Simulation summary

When wurtzite GaP [P6$_{3}$mc, #186] is calculated with DFT-r2SCAN, the r²SCAN-calculated energy gap at 300 K is 1.58 eV. In the lab, GaP (P63mc) shows a band gap of 2.19 eV (nanostructure, film, 10 K, photoluminescence excitation).

When wurtzite BeO [P63mc] is calculated with DFT-r2SCAN, the r²SCAN-calculated energy gap at 300 K is 7.55 eV. As measured, BeO (P63mc) has a band gap of 10.6 eV (wurtzite).